DFT results

## TaNiAu [Imm2, orthorhombic]
r²SCAN results
mean Bader basin volume (Ta): 13.5 Å³
mean Bader basin volume (Ni): 12.6 Å³
mean Bader basin volume (Au): 18.9 Å³

## CuSeO₄·5H₂O [P-1, triclinic]
r2SCAN+rVV10 results
magnetic moment: 0.0 μB per atom

## hexagonal BiPO4 [P3121], electrons
HSE06+SOC results
Seebeck coefficient at 300 K (doping 1e+18 per cm³): -637 μV/K
Seebeck coefficient at 300 K (doping 1e+19 per cm³): -439 μV/K
Seebeck coefficient at 300 K (doping 1e+20 per cm³): -244 μV/K
Seebeck coefficient at 300 K (doping 1e+21 per cm³): -69 μV/K

## film of Pnma Co₂Si(100) on I-42d CuAlSe₂(101)
r2SCAN+rVV10 results
remark: this method failed a lab check: work of separation
work of separation: 1.96 J/m²

## C13H11NOS [P21]
r2SCAN+rVV10 results
mean Bader charge (C): 0.09 e
mean Bader charge (H): 0.11 e
mean Bader charge (O): -1.26 e
mean Bader charge (N): -1.36 e
mean Bader charge (S): 0.26 e

## TaAu₂ [Immm, orthorhombic]
vdW-DF3-opt1 results
formation energy: -0.1 eV per atom

## LaRuIrP2 [I-4m2]
r²SCAN results
mean Bader basin volume (La): 21.9 Å³
mean Bader basin volume (Ru): 15.8 Å³
mean Bader basin volume (Ir): 18.5 Å³
mean Bader basin volume (P): 17.0 Å³

## Cu2ZnSiS4 [Pc], +2.4% biaxial strain in the (100) plane, other dimensions held
r²SCAN results
lowest optical phonon at the zone centre (negative if imaginary): 69.41 cm⁻¹
mean electronic relative permittivity: 6.682
long-wavelength refractive index (mean over directions): 2.585

## RuAl contact to 4H-SiC(0001)
r²SCAN results
interface energy: 1.88 J/m²

## InAl₂Sb₃ [Cc, monoclinic], Al vacancy, at (0.0, 0.25, 0.5), Wyckoff 4a
r2SCAN+rVV10 with HSE06 band edges results
transition level above valence band (-2/-3): 0.73 eV
transition level below conduction band (-2/-3): 0.89 eV

## Sc₂Rh₅AuB₂ [P4/mbm, tetragonal]
r²SCAN results
formation energy: -0.8 eV per atom

## Sr₂Ni₂Rh [Immm, orthorhombic]
r²SCAN results
elastic constant (C44): 24.7 GPa
elastic constant (C55): 18.5 GPa
elastic constant (C66): 42.4 GPa

## MgTiF₆ [R-3, rhombohedral], substitutional Ga on the Ti site, on 1 of 4 sublattice sites
PET-OMat-S (machine-learned potential) results
substitution energy: 6.8 eV

## Ru₁₁HClO₄₇ [P1, triclinic]
rev-vdW-DF2 results
magnetic moment: 0.0 μB per atom

## glassy Ta-Nb-O (cation ratio Ta:Nb = 86:14)
r2SCAN+rVV10 results
remark: a learned potential made the glass
electronic dielectric constant: 4.46
static dielectric constant: 23.1

## Cs2RbAsF6 [Fm-3m]
GGA-PBEsol results
volume: 21 Å³ per atom

## Sr₂V(BO₃)₂ [R-3m, rhombohedral]
r2SCAN+U results
remark: has imaginary modes; without LO-TO splitting
highest zone-center phonon: 1250 cm⁻¹

## film of Pna2₁ MgSiN₂(120) on P6₃/mmc BaAgSb(10-12)
r2SCAN+rVV10 results
work of separation: 1.44 J/m²
shortest distance across: 2.45 Å
interface dipole: 0.41 eV

## 3C-SiC [F-43m]
r²SCAN results
elastic constant (C11): 413 GPa
elastic constant (C12): 134 GPa
elastic constant (C44): 261 GPa
measured: C11 395 GPa, C12 136 GPa (3C), C44 256 GPa (cubic)

## KRhPu₂S₄ [Cmcm, orthorhombic]
r²SCAN results
electrons per atom (filled shells, K 3p): 6.0
band centre from the Fermi level (filled shells, K 3p): -14.30 eV
electrons per atom (filled shells, Rh 4d): 8.1
band centre from the Fermi level (filled shells, Rh 4d): -2.43 eV
electrons per atom (filled shells, Pu 6d): 2.2
electrons per atom (filled shells, Pu 5f): 5.3

## Na4BaP2 [R-3m]
r2SCAN+rVV10 shifted to the HSE06 gap results
calculated onset above band gap: 0.05 eV
onset of direct absorption at 10 per μm: 2.39 eV
direct absorption at 589 nm: 5.5 per μm
efficiency of an ideal solar cell 0.5 μm thick by direct absorption: 28.4 %

## NbNiSi [Cmcm, orthorhombic]
r²SCAN results
density: 7.64 g/cm³
energy above competing phases: 68 meV/atom
cohesive energy: 5.94 eV/atom
states at Fermi level: 0.49 per eV per atom

## LaVO3 [Imma]
r2SCAN+U results
magnetic moment: 0.0 μB per atom

## Sr₃Zn₈ [Immm, orthorhombic]
r²SCAN results
reflectance (450 nm): 66 %
reflectance (550 nm): 71 %
reflectance (633 nm): 76 %
reflectance (650 nm): 77 %

## ordered PtSb₀.₅As₀.₅ [P3m1, trigonal]
r²SCAN results
calculated band gap: 0.0 eV

## zinc-blende InAs, XPS As 3d signal, reference: arsenic, in space group 166
r²SCAN results
binding energy from the valence band top: 40.14 eV
binding energy shift: -1.56 eV
initial state part of the shift: -1.70 eV
screening part of the shift: 0.14 eV

## CrPt₃ [I4/mmm, tetragonal], all spins aligned parallel
TM results
density of states within about 0.4 eV of the Fermi level: 1.006 states/eV per atom
spin polarisation near the Fermi level: 40.12 %
largest spin moment on one atom: 2.331 μB
measured: CrPt3 (Pm-3m): ordered moment 2.88 μB (for Cr, polarized neutron diffraction)

## SrO [P6₃/mmc, hexagonal], +1% (11-20) biaxial strain
HSE06 results
lattice constant a: 3.574 Å
lattice constant c: 6.269 Å
density: 5.002 g/cm³
mean distance to the nearest neighbour: 2.578 Å
shortest distance from Sr to its first shell of neighbours: 2.578 Å
longest distance from Sr to its first shell of neighbours: 2.598 Å
measured: unstrained SrO (Fm-3m): density 5.009 g/cm³ (298 K)

## SrGaO(BO₃) [Pbam, orthorhombic], O vacancy, lattice site 8i, frac. coords [0.01, 0.23, 0.3]
HSE06 results
remark: further charges may be stable; By its imaginary polar vibration the perfect crystal would distort at 0 K, and these numbers are for the undistorted form
transition level above valence band (+2/0): 3.35 eV
transition level below conduction band (+2/0): 2.25 eV

## Sr₃Zn₃BiAs₂H₃ [R3, rhombohedral], at 5 gigapascals
DD-r2SCANH results
calculated band gap: 2.0 eV

## Heusler YCu₂In
LDA results
remark: doubtful: it includes the strain energy of another functional's geometry
formation energy: -0.3 eV per atom

## hexagonal close-packed Rh, at 12 gigapascals
r²SCAN results
lattice constant a: 2.668 Å
lattice constant c: 4.297 Å
density: 12.91 g/cm³
mean distance to the nearest neighbour: 2.643 Å
shortest distance from Rh to its first shell of neighbours: 2.643 Å
longest distance from Rh to its first shell of neighbours: 2.668 Å
measured: Rh (cubic, Fm-3m) at ambient pressure: density 12.4 g/cm³